Computed values

Q: What does DD-r2SCANH with spin-orbit coupling give for monoclinic CsLiCd$_3$O$_4$ (space group C2/m, monoclinic)?
A: The theoretical band gap is 2.66 eV.

Q: What does r2SCAN+rVV10 give for hexagonal NaNbSe$_2$ (space group P6$_3$/mmc, hexagonal)?
A: The density ρ is 5.65 g/cm³ and the E$_{coh}$ is 4.52 eV per atom.

Q: What does r2SCAN+rVV10 give for CsYTe2 (space group P63/mmc)?
A: The formation energy from the elements is -1.67 eV per atom.

Task: estimate the PBEsol result for CaC2-type BaO$_2$ ((001) biaxial strain, ε = -2.4%).
Answer: lowest q = 0 optical phonon frequency ν$_{opt}$ (minus sign if imaginary) 166.1 cm⁻¹, directionally averaged lattice thermal conductivity κ$_L$ at 300 K 6.847 W/m-K, κ$_L$ (⊥ c, 300 K) 7.744 W/m-K, c-axis lattice thermal conductivity at 300 K 5.054 W/m-K and isotopically pure lattice thermal conductivity κ$_{pure}$ at 300 K, averaged over x, y and z 6.877 W/m-K

Q: What does r²SCAN give for Pb3SnTe4 (space group P4/mmm)?
A: The volume is 34.3 Å3/atom.

Q: What does r²SCAN give for monoclinic BaCa$_2$F$_6$ (space group C2/c, monoclinic)?
A: The formation energy from the elements is -4.17 eV per atom.

Task: estimate the PBE result for orthorhombic MnFeAlB$_2$ (space group Amm2, orthorhombic).
Answer: total magnetic moment per atom 0.00 μB/atom

Q: What does MACE-MPA-0 (machine-learned potential) give for Fe2RhPtB4 (space group Pm)?
A: The shear modulus (VRH average) is 65.03 GPa and the VRH-averaged elastic modulus E is 178.1 GPa.

Q: What does PET-OMAD-S+D3(BJ) (machine-learned potential) give for GaAs (+1.5% [001] uniaxial strain)?
A: The strain energy is 1.084 meV atom⁻¹ and the stress along the uniaxial loading direction (positive for tension) is 1.060 GPa.

Task: estimate the r²SCAN result for cubic Mo$_3$Re (space group Fm$\bar{3}$m, cubic).
Answer: volume 15.4 Å3/atom

Q: What does PBEsol give for MoSiAs (space group P4/nmm)?
A: The lowest q = 0 optical phonon frequency ν$_{opt}$ (minus sign if imaginary) is 128.4 cm⁻¹.

Task: estimate the isotropic Eliashberg theory in r2SCAN result for rhombohedral TiRuRhIn (space group R$\bar{3}$m, rhombohedral).
Answer: isotropic Eliashberg T$_c$ (r2SCAN) 0.0 K

Task: estimate the r²SCAN result for ThCr2Si2-type SrCo$_2$Si$_2$ (space group I4/mmm, tetragonal).
Answer: volume 16.5 Å3/atom

Q: What does MACE-MPA-0 (machine-learned potential) give for trigonal NbMoCSi (space group P3m1, trigonal)?
A: The volume is 13.0 Å3/atom.

Q: What does r²SCAN give for Dy2O2Te (space group C2/c)?
A: The volume is 19.2 Å3/atom.
In the lab, Dy2O2Te (I4/mmm) shows a volume of 19.09 Å³/atom (diffraction).

Q: What does r2SCAN+rVV10 give for Li2Ca5Hf10N16 (space group R-3m)?
A: The smallest principal plasma frequency ħω_p is 0.07 eV, the flat-surface solar absorptance is 57 %, the Q$_{LSP}$ (−ε′/ε″) at 633 nm is 0.00, the reflectance at 633 nm is 18 %, the daylight transmittance at a film thickness of 10 nm is 88 % and the difference in %R between polarizations (λ = 633 nm) is 35 points.